{"formula": "rhombohedral Ti3Te4", "sg": "R-3", "case": "+1% biaxial strain in the (0001) plane", "xc": "PBEsol", "average volume per atom [Å³ per atom]": 27.2}
{"formula": "LaCoAl4", "sg": "Pmma", "xc": "r2SCAN", "La-projected mean phonon frequency [cm-1]": 109, "Co-projected mean phonon frequency [cm-1]": 205, "Al-projected mean phonon frequency [cm-1]": 265}
{"formula": "monoclinic NiPdRu2SiGe3", "sg": "Cm", "xc": "PBEsol", "formation energy per atom [eV/atom]": -0.42}
{"formula": "W(110) deposited on Sn-terminated CaSnO3(010)", "xc": "r2SCAN+rVV10", "remark": "the interface didn't stay intact; this method failed its lab check", "work of separation [J/m²]": 3.23, "work of adhesion Wad (at most 2γ_metal) [J/m²]": 3.23, "contact angle [°]": 100}
{"formula": "P-31m InSiTe3(0001) on P63/mmc MoTe2(0001)", "xc": "r2SCAN+rVV10", "work of separation [J/m²]": 0.27, "shortest interatomic distance across the interface [Å]": 3.83, "interfacial dipole shift [eV]": 0.02}
{"formula": "Ba7Bi3N2", "sg": "Cmmm", "xc": "r2SCAN+rVV10", "Ba 5d PDOS at EF (states/eV/Ba atom)": 0.13, "Bi 6s PDOS at EF (states/eV/Bi atom)": 0.020, "Bi 6p PDOS at EF (states/eV/Bi atom)": 0.87, "N 2p PDOS at EF (states/eV/N atom)": 0.14}
{"formula": "hexagonal Al2Cu4ZrSr", "sg": "P-6m2", "xc": "r2SCAN", "density of electronic states at εF [per eV per atom]": 0.37}
{"formula": "monoclinic WMnSr2O6", "sg": "P2_1/c", "xc": "LC-ωPBE", "remark": "not the ground state; doubtful", "calculated Eg [eV]": 7.79}
{"formula": "monoclinic Nd2NI3", "sg": "C2/m", "xc": "HSE06", "remark": "4f levels left out", "calculated Eg [eV]": 2.03}
{"formula": "tetragonal SnTe3", "sg": "P4/nmm", "xc": "r2SCAN", "lattice parameter along the a axis [Å]": 4.425, "unit-cell edge length c [Å]": 13.21, "ρ [g/cc]": 6.441, "average nearest-neighbour interatomic distance [Å]": 3.094, "shortest interatomic distance [Å]": 3.059}
{"formula": "triclinic Bi2O5S", "sg": "P1", "xc": "r2SCANh", "average volume per atom [Å³ per atom]": 14.5}
{"formula": "tetragonal PdRb2F5", "sg": "P4/mmm", "case": "-2.4% biaxial strain in the (100) plane", "xc": "rev-vdW-DF2", "E_strain [meV/atom]": 6.532, "average in-plane stress (tensile positive) [GPa]": -2.286}
{"formula": "Na3MgRu2O6", "sg": "P-1", "xc": "HSE06", "calculated Eg [eV]": 1.38}
{"formula": "tetragonal V4MgO9", "sg": "P4/n", "xc": "HSE06", "largest sphere-integrated V moment magnitude [μB]": 0.71}
{"formula": "cubic ordered ZnSe0.875S0.125", "sg": "F-43m", "case": "Li atom occupying a Zn lattice site", "xc": "a hydrogen-like model (on r2SCAN's band mass)", "remark": "a hydrogen-like estimate", "deepest defect level measured from the nearest band edge [eV]": 0.12, "acceptor transition level relative to the valence band maximum [eV]": 0.12}
{"formula": "orthorhombic VAsO4", "sg": "Pnna", "xc": "r2SCAN", "E_hull [meV/atom]": 45, "cohesive energy Ec [eV/atom]": 5.08, "ρ [g/cc]": 4.40}
{"formula": "rock-salt CeN", "case": "-0.5% biaxial strain in the (111) plane", "xc": "LAK", "average DOS within approximately ±0.2 eV of the Fermi level [states/eV per atom]": 1.207, "Fermi-surface average of vF [10⁵ m/s]": 2.153, "E_strain [meV/atom]": 0.752, "average in-plane stress (tensile positive) [GPa]": -1.399}
{"formula": "ε-MoO3", "xc": "a thermal average over PBEsol's bands (fitted to HSE06's)", "hole transport effective mass m*σ from HSE06 bands [mₑ]": 1.681}
{"formula": "perovskite TaKO3", "experiment": "C44 = 99 GPa (cubic perovskite, single crystal, Brillouin scattering)", "xc": "vdW-DF3-opt2", "C33 [GPa]": 447, "C44 [GPa]": 100, "C66 [GPa]": 100}
{"formula": "hexagonal TiSe(10-10) on CrB-type TaB(010)", "xc": "r2SCAN+rVV10", "work of separation [J/m²]": 2.73, "shortest interatomic distance across the interface [Å]": 2.50, "work function of the film minus that of the substrate [eV]": -0.48}
{"formula": "tetragonal Sn2Ag2Ba", "sg": "I4/mmm", "xc": "r2SCAN", "formation energy per atom [eV/atom]": -0.34}
{"formula": "tetragonal MnNaSe2", "sg": "I-4m2", "xc": "HSE06", "average DOS within approximately ±0.2 eV of the Fermi level [states/eV per atom]": 0.265, "spin polarization around the Fermi energy [%]": 99.88, "C11 [GPa]": 30.76, "C12 [GPa]": 26.33, "C13 [GPa]": 29.38, "C33 [GPa]": 47.92}
{"formula": "rhombohedral Ga3Rh4Sc", "sg": "R-3m", "xc": "r2SCAN", "remark": "metallic, and in good metals electrons carry most of the heat", "ratio of bulk modulus to shear modulus": 2.40, "longitudinal speed of sound [km/s]": 5.57, "transverse sound velocity [km/s]": 2.88, "Debye-averaged speed of sound [km/s]": 3.23, "Debye characteristic temperature [K]": 397, "amorphous limit of the lattice thermal conductivity [W m-1 K-1]": 1.1}
{"formula": "orthorhombic Ni2Sc6Ge", "sg": "Immm", "xc": "r2SCAN", "average volume per atom [Å³ per atom]": 19.5}